| Compound | Symmetry | System | Functional | Remark | Result | experimental value |
|---|---|---|---|---|---|---|
| ZnAu2NiBa8 | P2/m | - | r²SCAN | - | density 4.63 g/cm³ | - |
| Hg4SiS6 | Cc | (111) surface | r²SCAN | perhaps lowered by a distortion | surface energy 0.26 J/m2 | - |
| Ba3P6O6N8 | P-3 | C on the N site, 2d (1/3, 2/3, z) with z = 0.57 | r2SCAN with HSE06 band edges | further charges may be stable | transition level above valence band (0/-1) 1.42 eV; transition level below conduction band (0/-1) 4.61 eV | - |
| Ba4NaGe3S10Cl | P6_3 | - | r2SCAN+rVV10 | - | volume 26.6 Å³/atom | volume 26.21 Å³/atom (293 K, diffraction) |
| K2GeVF6 | P-1 | - | r2SCAN+U | - | effective density of valence states at 300 K 1.2e+21 per cm³; distance to the next valence band of its spin 0.00 eV; distance to the valence top of the other spin 2.44 eV | - |
| PuCuPb2O8 | C2/m | - | r2SCAN+U | - | mean Bader charge (Pb) 2.14 e; mean Bader charge (Cu) 1.26 e; mean Bader charge (Pu) 2.73 e; mean Bader charge (O) -1.03 e | - |
| Si3O6I | C2/m | - | r²SCAN | - | formation energy -2.69 eV/atom | - |
| Sr3As2 | I-42d | - | r2SCAN+rVV10 | - | volume 32.0 Å³/atom | - |
| Hf6VCrMn8 | I4/mmm | - | GGA-PBEsol | doubtful | bulk modulus 171 GPa | - |
| OsSbTe | P2_1/c | - | HSE06 with spin–orbit coupling | - | undoped Seebeck coefficient with scattering by density of states (900 K) -41 μV/K | - |
| Mn6CaAs4 | P-6m2 | - | HSE | - | calculated least direct gap 0.56 eV | - |
| Rh2Nb3Ta3 | R32 | - | r²SCAN | - | nearest neighbours (Ta–Nb) 2.57 Å; nearest neighbours (Ta–Rh) 2.86 Å | - |
| CaCu9Ag2 | R-3m | - | r²SCAN | - | colour CIELAB (L*) 84; colour CIELAB (a*) 2; colour CIELAB (b*) 5; colour CIELAB (C*) 5 | - |
| PtRu5Sc6 | Immm | - | r²SCAN | - | volume 16.4 Å³/atom | - |
| NaEu(C2O4)(SO3)·3H2O (001) | P-1 | outermost layer C, subsurface OH | r2SCAN+rVV10 | - | tensile surface stress averaged over directions -0.4 N/m | - |
| Ti2VHfN4 | Cmmm | - | PET-OMAD-S (machine-learned potential) | - | volume 9.6 Å³/atom | - |
| UHg3Te2Br6 | C2/m | - | r2SCAN+U | - | effective density of valence states at 300 K 1.5e+20 per cm³; distance to the next valence band of its spin 0.00 eV; distance to the valence top of the other spin 0.40 eV | - |
| AlGaBeSe4 | I-4 | at T = 600 K | r²SCAN | - | lattice thermal conductivity (a) 6.0 W/(m K); lattice thermal conductivity (b) 6.0 W/(m K); lattice thermal conductivity (c) 6.3 W/(m K) | - |
| Ca3Cr2Si3O12 | Ia-3d | - | r2SCAN+U | - | specific heat at 300 K 0.685 J/(g K) | - |
| Ge3As2P | C2/m | - | r2SCAN with spin–orbit coupling | The undoped crystal's own electrons and holes change the coefficient by 10 μV/K or more up to 10¹⁸ per cm³ at 600 K and up to 10¹⁹ at 900 K, and the second set's often at heavier doping and lower temperature too. Those values hang on the gap, and on giving electrons and holes the same relaxation time. r2SCAN usually makes a gap too narrow. HSE06 gives these bands a gap of 0.98 eV | undoped Seebeck coefficient (900 K) -40 μV/K | - |
| AgCuBi | I4mm | - | HSEsol | - | calculated band gap 0.00 eV | - |
| 1T-CoTe2 | - | - | PBEsol with spin–orbit coupling | - | plasma energy 4.5 eV; root mean square Fermi speed 0.59 ×10⁶ m/s; states of both spins at Fermi level 0.48 per eV per atom; electron phonon coupling lambda 0.47; transport electron phonon coupling 0.44; phonon energy below which half of the transport coupling lies 12 meV | - |
| cubic KCl(110)/orthorhombic LaGaO3(001) interface | - | - | r2SCAN+rVV10 | - | work of separation 0.524 J/m²; shortest distance across 2.63 Å; interface dipole -1.10 eV | - |
| Ta2Ca2O7 | Fd-3m | - | G0W0 with spin-orbit coupling | - | calculated band gap 4.63 eV | - |
| YAuO2 | R-3m | - | r²SCAN | - | lattice constant a 3.556 Å; lattice constant c 18.08 Å; density 7.999 g/cm³; mean distance to the nearest neighbour 2.085 Å; shortest distance between two atoms 2.020 Å | - |
| Y3Ca2Si3O13 | P6_3/m | - | r²SCAN | - | magnetisation 0.045 T | - |
| orthorhombic NaAlF4(010)/cubic GeTe(110) interface | - | - | r2SCAN+rVV10 | - | work of separation 0.21 J/m²; shortest distance across 3.29 Å; interface dipole -0.06 eV | - |
| Sr2PdO3 | Immm | (101) surface, ending in Sr over O, from the bulk band edges | HSE | - | surface electron affinity 0.99 eV | - |
| InRbCs2F6 | R-3 | - | HSE | - | calculated band gap 7.63 eV | - |
| In3ZnSr | Cmcm | - | r²SCAN | - | field gradient Vzz (Sr) 2.08 ×10²¹ V/m²; field gradient's asymmetry (Sr) 0.07; quadrupole coupling size (Sr) 15.3 MHz; highest NQR line (Sr) 2.55 MHz; field gradient Vzz (Zn) -2.52 ×10²¹ V/m²; field gradient's asymmetry (Zn) 0.03 | - |
| InB4PSb4 | I-4 | - | GGA-PBEsol | - | lowest optical phonon at the zone centre (negative if imaginary) 86.35 cm⁻¹ | - |
| Ca2BaSb2 | P-3m1 | - | r2SCAN+rVV10 shifted to the HSE06 gap | - | calculated onset above band gap 0.42 eV; onset of direct absorption at 10 per μm 2.43 eV; direct absorption at 589 nm 0.00 per μm; efficiency of an ideal solar cell 0.5 μm thick by direct absorption 14.8 % | - |